orthorhombic CaAu2SnSe4 (space group I222) by HSE06 → calculated smallest direct band-gap energy E_g,dir 1.96 eV, calculated E_g (with SOC) 1.74 eV, calculated spin-orbit-corrected direct band-gap energy 1.91 eV
trigonal Gd2CN2O2 (space group P-3m1), under biaxial strain of -1.6% in the (0001) plane by GGA-PBEsol → mean atomic volume 14.0 Å^3/atom
orthorhombic iron tetrafluoride (space group P212121) by r2SCAN+SOC → spin-only saturation magnetization μ₀M_s 0.76 T
cubic Fr2EuAgF6 (space group Fm-3m) by HSE06 → calculated smallest direct band-gap energy E_g,dir 2.84 eV
hexagonal ZrTaNi6 (space group P-6m2) by r²SCAN → lightness in the CIE L*a*b* color space 82, a* (CIELAB colour) -2, CIE b* -3, chroma in the CIE L*a*b* colour space 3
rhombohedral Ga2AlB2As5(11-20) slab (space group R3m), film thickness 7.5 Å by r²SCAN → surface EA 4.22 eV
M2-phase vanadium dioxide by r2SCAN+U → m_e* (21° from c*) 0.63 m_e, conduction-band effective mass along b 1.4 m_e, m_e* at 21° from a 2.1 m_e
MgCd2S3 (space group Cmc21) by r²SCAN → r2SCAN phonon thermal conductivity in the a direction at 300 K from Boltzmann transport theory 6.02 W/(m K), BTE-calculated b-direction phonon thermal conductivity κ_ph at 300 K in r2SCAN 6.70 W/(m K), lattice thermal conductivity along the c axis at 300 K (BTE, r2SCAN) 7.38 W/(m K), phonon mean free path at which the normalized cumulative κ_L reaches 0.5 (BTE with r2SCAN, T = 300 K) 178.0 nm, isotope-pure κ_ph at T = 300 K, averaged over directions (BTE, r2SCAN) 6.85 W/(m K), τ_4ph⁻¹/τ_tot⁻¹ for heat-carrying modes (r2SCAN-BTE, T = 300 K) 17.1 %
tetragonal TiCu2Zn3 (space group P4/mmm) by r²SCAN → Ti 3d orbital occupancy per atom 3.2, normalized first moment of the occupied Ti 3d projected density of states about E_F -1.57 eV, Cu 3d orbital occupancy per atom 9.8, normalized first moment of the occupied Cu 3d projected density of states about E_F -3.36 eV, Zn 3d orbital occupancy per atom 10, normalized first moment of the occupied Zn 3d projected density of states about E_F -7.57 eV
cubic Pu4BiN3 (space group Pm-3m) by r²SCAN → formation energy per atom -0.48 eV atom⁻¹
TlIn2Br4 (space group C2/m) by r2SCAN+rVV10 → formation energy per atom -0.81 eV atom⁻¹
rhombohedral Nb2CSb (space group R-3m), neutral vacant Nb site, 28-site supercell by r²SCAN → average displacement of first-nearest-neighbor atoms away from the defect site 0.090 Å, greatest distance moved by any host atom 0.144 Å
tetragonal PtAl (space group P4/nmm) by LDA (remark: doubtful: it includes the strain energy of another functional's geometry) → formation energy per atom -1.00 eV atom⁻¹; vs measured: PtAl (P213): formation enthalpy = -199.9 kJ/mol (quoted from the de Boer and Pretorius compilations)
Rh4Sn3Sb (space group Pm), neutral Sn interstitial, 32-atom cell by r²SCAN (remark: doubtful: a label or description may not fit the structure that was computed) → electronic density of states near the Fermi level (within about 0.4 eV) 0.391 states/eV per atom
orthorhombic BaTeS3(001) slab (space group Pnma), film thickness 11.0 Å by HSE06 → mean distance to the closest neighbouring atom 2.527 Å, film thickness (nucleus to nucleus) 9.844 Å, smallest interatomic separation 2.344 Å
triclinic CsNa2Li4B7O14 (space group P-1) by r²SCAN → mean atoms-in-molecules (AIM) basin volume for Cs 37.3 Å^3, mean atoms-in-molecules (AIM) basin volume for Na 8.5 Å^3, mean atoms-in-molecules (AIM) basin volume for Li 3.1 Å^3, mean atoms-in-molecules (AIM) basin volume for B 1.4 Å^3, mean atoms-in-molecules (AIM) basin volume for O 16.2 Å^3
triclinic C12H28Cs2MgN12O22 (space group P-1) by r2SCAN+rVV10 → C24 9.2 GPa, C25 -8.1 GPa, C26 2.0 GPa, C34 1.7 GPa, C35 -16.1 GPa, C36 -1.2 GPa
Sc2Ti2O7 (space group C2/m) by r²SCAN → F_vib including zero-point energy at 50 K 72 meV atom⁻¹, F_vib including zero-point energy at 100 K 71 meV atom⁻¹, F_vib including zero-point energy at 200 K 63 meV atom⁻¹, F_vib including zero-point energy at 298 K 49 meV atom⁻¹, F_vib including zero-point energy at 600 K -31 meV atom⁻¹, F_vib including zero-point energy at 1000 K -191 meV atom⁻¹
trigonal Ra3As2S8 (space group P-3m1) by r2SCAN+rVV10 → CBM effective mass 0.42 m_e
monoclinic Y6NiPd2 (space group P21/c) by r²SCAN → mean atomic volume 26.4 Å^3/atom
triclinic RaCa7Nb8O24(O2)4 (space group P1) by r²SCAN → rigidity modulus 33 GPa, elastic modulus (E) 89 GPa
monoclinic EuCuScS3 (space group P21/m) by HSE06 → calculated E_g 1.05 eV; vs measured: EuCuScS3 (Cmcm): band gap = 1.63 eV (powder, diffuse reflectance)
rhombohedral antimony triiodide (space group R-3), vacant I site, assuming phase equilibrium with the bulk decomposition products by r2SCAN+rVV10 with HSE06 band edges → formation energy (charge +1, Fermi level at VBM) -0.14 eV, formation energy (charge -1, Fermi level at VBM) 2.33 eV
tetragonal CsPb2Cl5 by r2SCAN+rVV10 → Cs 5p orbital occupancy per atom 6.0, occupied Cs 5p band centre relative to the VBM -5.98 eV, Pb 6s orbital occupancy per atom 2.0, occupied Pb 6s band centre relative to the VBM -5.73 eV, Pb 6p orbital occupancy per atom 1.3, Cl 3p orbital occupancy per atom 5.5
cubic Ti4As3 (space group I-43d) by r²SCAN → temperature coefficient of resistivity at 300 K 0.37 % per K, ρ(77 K) 15 micro-ohm cm, resistivity of a 8 nm nanowire along the most favorable of the three axes at 300 K 140 micro-ohm cm, 300 K current-weighted mean free path of conduction electrons 1.7 nm, Drude relaxation time at 300 K 5.9 fs, Wiedemann–Franz estimate of κ_e at T = 300 K 6.2 W/(m K)
tetragonal Sr2MnCrCmO7 (space group I4mm) by r2SCAN+U → formation energy per atom -2.84 eV atom⁻¹
Ba2NbN3 (space group C2/c), (001) surface, ending in N over Ba by r²SCAN → displacement of surface nitrogen atoms away from the middle of the slab -0.17 Å
monoclinic Ga2S5 (space group C2/m) by r2SCAN+rVV10 (remark: doubtful) → directional harmonic mean hole mass ⟨1/m_h*⟩⁻¹ 0.896 m_e
tetragonal CuIn4AlTe8 (space group P-42m) by r²SCAN → softest optical mode frequency at q = 0 (negative if unstable) 36.43 cm⁻¹
1T-platinum(IV) sulfide, Br incorporated on the S sublattice, at the allowed chemical potentials that minimize its formation energy by r2SCAN+rVV10 with HSE06 band edges → formation energy ΔE_f with the Fermi level at the center of the bandgap 1.79 eV
VPd2Pt3 (space group P21/m) by r²SCAN → logarithmic derivative of the magnetic moment with respect to volume 3.18, modulus of hydrostatic compression 227 GPa
monoclinic ferrous oxide (space group C2/m) by r2SCAN+U shifted to the HSE06 gap → refractive index at 589 nm at 9° to the c axis 2.19, refractive index n along [010] at λ = 589 nm 2.20, refractive index at 589 nm nearly normal to the bc plane 2.27; vs measured: FeO (wüstite, Fm-3m): refractive index = 2.32 (at 589 nm)